Q: What does PET-OMat-S (machine-learned potential) give for NaSbS2 (sodium antimony disulfide) (No. 6)?
A: The lowest optical phonon at the zone centre (negative if imaginary) is 83.10 cm⁻¹.

Task: estimate the GGA-PBEsol result for LuCuIn3 (No. 107).
Answer: lowest optical phonon at the zone centre (negative if imaginary) 40.00 cm⁻¹

Q: What does GGA-PBEsol give for Fr2CsAgF6 (No. 225)?
A: The lowest optical phonon at the zone centre (negative if imaginary) is -44.13 cm⁻¹.

Task: estimate the GGA-PBEsol result for ZnGa2STe2Se (P1) (+1.6% biaxial strain in the (100) plane, other dimensions held).
Answer: lowest optical phonon at the zone centre (negative if imaginary) 63.98 cm⁻¹

Task: estimate the PET-OMat-S (machine-learned potential) result for Ti4InC2P (No. 187).
Answer: lowest optical phonon at the zone centre (negative if imaginary) 74.45 cm⁻¹

Task: estimate the GGA-PBEsol result for CaF2 (calcium fluoride) (No. 225) (-0.75% uniaxial strain along [111]).
Answer: lowest optical phonon at the zone centre (negative if imaginary) 252.4 cm⁻¹, mean lattice thermal conductivity at 300 K 9.694 W/(m K), lattice thermal conductivity across the c axis at 300 K 9.520 W/(m K), lattice thermal conductivity along the c axis at 300 K 10.04 W/(m K) and mean lattice thermal conductivity at 300 K with a single isotope of each element 9.742 W/(m K)
Experimentally, unstrained CaF2 (Fm-3m) has a thermal conductivity of 10 W/(m K) (295 K). Experimentally, unstrained CaF2 (fluorite, Fm-3m) has a thermal conductivity of 10 W/(m K) (273 K).

Task: estimate the LDA result for SrO (strontium oxide) (No. 194) (started as wurtzite).
Answer: lowest optical phonon at the zone centre (negative if imaginary) 125.0 cm⁻¹, mean electronic relative permittivity 3.450, long-wavelength refractive index (mean over directions) 1.857 and birefringence (extraordinary less ordinary index) 0.015
When SrO (rock salt, Fm-3m) is measured, the electronic permittivity is 3.3. When SrO (rock-salt, Fm-3m) is measured, the refractive index is 1.87 (at 589 nm).

Task: estimate the SevenNet-0 (machine-learned potential) result for MgGaPd2 (No. 225).
Answer: lowest optical phonon at the zone centre (negative if imaginary) 71.28 cm⁻¹

Q: What does GGA-PBEsol give for Al5P2As3 (I-4m2)?
A: The lowest optical phonon at the zone centre (negative if imaginary) is 74.45 cm⁻¹, the mean electronic relative permittivity is 9.008 and the long-wavelength refractive index (mean over directions) is 3.001.

Task: estimate the LDA result for SrPt5 (P6/mmm).
Answer: lowest optical phonon at the zone centre (negative if imaginary) 60.70 cm⁻¹

Q: What does PET-OMAD-S (machine-learned potential) give for Mg2YSi2 (No. 123) (+0.8% biaxial strain in the (001) plane)?
A: The lowest optical phonon at the zone centre (negative if imaginary) is 137.7 cm⁻¹.

Task: estimate the r²SCAN result for Ti6SeO5 (P-62m) (+2% biaxial strain in the (10-10) plane, other dimensions held).
Answer: lowest optical phonon at the zone centre (negative if imaginary) 141.7 cm⁻¹